DFT results

formula & symmetry & case & theory & remark & result \\
\hline
AlLaLiPN4 & I-4, no. 82 & - & an estimate of Ce³⁺'s light (PBEsol ΔSCF and a learned potential's force constants) & - & estimated Stokes shift of the Ce³⁺ emission 0.20 eV; estimated spectral width of each of the two luminescence bands of trivalent cerium at 300 K 186 meV \\
C13H10BrNO & P-1, no. 2 & - & r2SCAN+rVV10 & - & electron effective mass 5.20 m_0 \\
Bi3InAu4Ba2 & P-4m2, no. 115 & - & r2SCAN+rVV10 & - & principal component of the electric field gradient at the barium site -2.06 ×10²¹ V/m²; asymmetry parameter η of the Ba EFG tensor 0.35; modulus of the barium nuclear quadrupole coupling e²Qq/h 11.7 MHz; highest nuclear quadrupole resonance frequency of barium 5.99 MHz; principal component of the electric field gradient at the indium site -7.59 ×10²¹ V/m²; asymmetry parameter η of the In EFG tensor 0.00 \\
AlCaSiN3 & P2_1, no. 4 & - & r²SCAN & - & rms atomic displacement of calcium per Cartesian direction at 298 K 0.079 Å; rms atomic displacement of aluminum per Cartesian direction at 298 K 0.058 Å; rms atomic displacement of silicon per Cartesian direction at 298 K 0.054 Å; rms atomic displacement of nitrogen per Cartesian direction at 298 K 0.068 Å \\
Mo2GeB & P6_3/mmc, no. 194 & - & r²SCAN & - & modulus of the germanium nuclear quadrupole coupling e²Qq/h 48.4 MHz; highest nuclear quadrupole resonance frequency of germanium 8.07 MHz; principal component of the electric field gradient at the boron site 0.00 ×10²¹ V/m² \\
La4COS2 & P2/m, no. 10 & - & r²SCAN & - & σ_abs/V for a small spherical nanoparticle in water at λ = 400–700 nm 17 μm²/μm³; σ_abs/V for a small spherical nanoparticle in water at λ = 700–1350 nm 21 μm²/μm³ \\
CdSrSSe & R3m, no. 160 & - & LDA & doubtful: it includes the strain energy of another functional's geometry & ΔEf -1.32 eV/atom \\
RuW2Ta & Pm, no. 6 & - & r²SCAN & - & cell volume per atom 15.8 Å^3/atom \\
AlBiO3 & R3m, no. 160 & - & r²SCAN & - & highest longitudinal piezoelectric constant e 5.20 C/m2; effective d33 along the optimum direction 90.6 pC/N; maximum piezoelectric strain constant in shear 187 pC/N; magnitude of the piezoelectric charge constant under hydrostatic pressure 18.5 pC/N; highest longitudinal piezoelectric coefficient g 112 mV m/N; (k_t²)_max 36.2 % \\
CaAg2F8 & I422 & - & r²SCAN & - & cell volume per atom 14.5 Å^3/atom \\
NpMgPb2O8 & Cmmm, no. 65 & - & r²SCAN & - & net magnetization 0.00 μB per atom \\
Cr3Ti4P6O24 & P-1, no. 2 & - & r2SCAN+U & - & ΔEf -2.67 eV/atom \\
RaMgBiH & P3m1 & - & r2SCAN+rVV10 & - & average volume of radium atoms by Bader partitioning 33.3 Å^3; average volume of magnesium atoms by Bader partitioning 7.9 Å^3; average volume of bismuth atoms by Bader partitioning 57.2 Å^3; average volume of hydrogen atoms by Bader partitioning 13.7 Å^3 \\
Ni2Co5 & C2/m, no. 12 & - & PBEsol+DMFT at 600 K with a fixed double counting & - & magnetic-ion character at the poorer band edge in DMFT, set to 0 if gapless or if a wide band determines the gap 0.00 %; DMFT average long-lived local moment per Co atom 0.87 μB \\
Fe2Ba2As4O11 & I4/mcm, no. 140 & - & r2SCAN+U & - & K0 65 GPa \\
Si–Ca–P–O glass (18.3 at.% Si, 11.2 at.% Ca, 6.5 at.% P and 64 at.% O) & - & - & r2SCAN+rVV10 & a learned potential made the glass & harmonic vibrational heat capacity per unit mass at 500 K 0.923 kJ/(kg K); harmonic vibrational heat capacity per unit mass at 600 K 0.976 kJ/(kg K) \\
Hf2GeO6 & P2_12_12_1, no. 19 & - & r2SCAN+U & - & ΔEf -3.18 eV/atom \\
CuPt3La2P4 & P-4m2, no. 115 & - & r²SCAN & - & plasma energy 3.38 eV; r.m.s. Fermi speed 5.47 ×10⁵ m/s; ρλ 25.4 ×10⁻¹⁶ Ω m²; minimum plasma energy ħω_p 2.18 eV; max. plasma freq. 3.84 eV; best-axis ρλ 20.0 ×10⁻¹⁶ Ω m² \\
RuNaO3 & R-3, no. 148 & - & r²SCAN & - & maximum local magnetic moment 1.40 μB; net magnetization 0.00 T; energy by which FM order is favored over the best competing order -207 meV per magnetic atom \\
RuO2 & P4_2/mnm, no. 136 & - & r2SCAN+Gutzwiller & - & quasiparticle mass renormalisation m*/m_DFT within the Gutzwiller approximation (GA) 1.09; single-component local moment m_rms of the most magnetic site within the Gutzwiller approximation (GA) 1.46 μB \\
Fe10ZrSi2 & C2/m, no. 12 & neutral N interstitial (N_{i}), 26 atoms per supercell, pure elements as reference & PET-OMat-S (machine-learned potential) & - & energy of formation 0.14 eV \\
Cs4IF3 & Pm-3m, no. 221 & - & r²SCAN & doubtful: the cell and its end members may not have kept one structure & excess enthalpy over a mechanical mixture of Fm-3m CsF and Fm-3m CsI 273.4 meV per atom \\
YCeBa2O5 & Cmc2_1, no. 36 & - & r2SCAN+U & - & avg. Bader charge (Ba) 1.51 e; avg. Bader charge (Ce) 1.98 e; avg. Bader charge (Y) 2.17 e; avg. Bader charge (O) -1.43 e \\
Sr2Ag4GaAl3 & P-4m2 & - & r²SCAN & - & K0 62 GPa \\